{"compound": "NbCu5", "space_group": "Cmmm", "method": "HSE06 hybrid DFT", "formation energy per atom [eV/atom]": 0.1}
{"compound": "wolframite NiWO4", "method": "r²SCAN+U", "formation energy per atom [eV/atom]": -1.9, "measured": "formation enthalpy -1.9482 eV/atom (298 K)"}
{"compound": "Cs2KCdF6", "space_group": "C2/m", "method": "DFT (PBEsol)", "formation energy per atom [eV/atom]": -2.3}
{"compound": "HfNi12Al3", "space_group": "P4/mmm", "method": "r2SCAN meta-GGA", "formation energy per atom [eV/atom]": -0.4}
{"compound": "BaCo4Sb2O12", "space_group": "I4/m", "method": "r²SCAN+U", "formation energy per atom [eV/atom]": -1.7}
{"compound": "KNaTe", "space_group": "P-62m", "method": "BEEF-vdW", "formation energy per atom [eV/atom]": -1.0}
{"compound": "Na2PbI4", "space_group": "Cmmm", "method": "PET-OMAD-S (machine-learned potential)", "formation energy per atom [eV/atom]": -1.1}
{"compound": "CuInSe2", "space_group": "Pna2_1", "method": "r²SCAN+rVV10", "formation energy per atom [eV/atom]": -0.5, "measured": "CuInSe2 (I-42d): formation enthalpy -200 kJ/mol"}
{"compound": "BaAc3Cu2N4", "space_group": "Amm2", "method": "r2SCAN meta-GGA", "formation energy per atom [eV/atom]": -0.9}
{"compound": "Au2AsSe", "space_group": "R-3m", "method": "PET-MAD-S 1.6 (machine-learned potential)", "formation energy per atom [eV/atom]": 0.1}
{"compound": "NaAtBr2", "space_group": "R-3m", "method": "r²SCAN+rVV10", "formation energy per atom [eV/atom]": -0.9}
{"compound": "CaCu3Sn4O12", "space_group": "Im-3", "method": "r2SCAN meta-GGA", "formation energy per atom [eV/atom]": -1.7}
{"compound": "Ho3WB7", "space_group": "Cmcm", "method": "r2SCAN meta-GGA", "formation energy per atom [eV/atom]": -0.7}
{"compound": "Fe3V(PO4)6", "space_group": "R3", "method": "r²SCAN+U", "formation energy per atom [eV/atom]": -2.0}
{"compound": "Nd2Ni2Ag", "space_group": "Cmmm", "method": "r2SCAN meta-GGA", "formation energy per atom [eV/atom]": -0.3}
{"compound": "Cs2HgSn3S8", "space_group": "P2_12_12_1", "method": "r²SCAN+rVV10", "formation energy per atom [eV/atom]": -0.8}
{"compound": "ordered In0.875Al0.125P", "space_group": "F-43m", "method": "r²SCAN+rVV10", "formation energy per atom [eV/atom]": -0.4}
{"compound": "BaPt2Al2", "space_group": "I4/mmm", "method": "r2SCAN meta-GGA", "formation energy per atom [eV/atom]": -1.0}
{"compound": "SrLi2Pd", "space_group": "Cmcm", "method": "DFT (PBEsol)", "formation energy per atom [eV/atom]": -0.3}
{"compound": "AgZrO3", "space_group": "Pc", "method": "r2SCAN meta-GGA", "formation energy per atom [eV/atom]": -2.3}
{"compound": "TiPd3In2", "space_group": "Cmmm", "method": "r2SCAN meta-GGA", "formation energy per atom [eV/atom]": -0.6}
{"compound": "Ti6AlGaC2", "space_group": "Fm-3m", "method": "HSE06 hybrid DFT", "remark": "doubtful: it includes the strain energy of another functional's geometry", "formation energy per atom [eV/atom]": -0.7}
{"compound": "Ir2ZnAl", "space_group": "P4/mmm", "method": "HSE06 hybrid DFT", "formation energy per atom [eV/atom]": -0.8}
{"compound": "La2CuTi3O10", "space_group": "I-4m2", "method": "r²SCAN+U", "formation energy per atom [eV/atom]": -3.2}
{"compound": "Ca2Au6Sb", "space_group": "P-3m1", "method": "r2SCAN meta-GGA", "formation energy per atom [eV/atom]": -0.6}
{"compound": "GeSb4S7", "space_group": "P-3m1", "method": "rev-vdW-DF2", "formation energy per atom [eV/atom]": -0.3}
{"compound": "AcRhSnO6", "space_group": "P-31c", "method": "r2SCAN meta-GGA", "formation energy per atom [eV/atom]": -1.9}
{"compound": "ordered W1.5Mo1.5Ni", "space_group": "P4mm", "method": "r2SCAN meta-GGA", "formation energy per atom [eV/atom]": 0.2}
{"compound": "W2ReS4Se2", "space_group": "Cm", "method": "HSE06+D3(BJ)", "remark": "doubtful: it includes the strain energy of another functional's geometry", "formation energy per atom [eV/atom]": -0.7}
{"compound": "CsCl-type YMg", "method": "r²SCANh", "formation energy per atom [eV/atom]": -0.1, "measured": "formation enthalpy -25.3 kJ/mol (by calorimetry)"}
{"compound": "Ga5As3Te3", "space_group": "Cm", "method": "r²SCAN+rVV10", "formation energy per atom [eV/atom]": -0.4}
{"compound": "PdAu5Ag4", "space_group": "Cmmm", "method": "r²SCAN+rVV10", "formation energy per atom [eV/atom]": -0.1}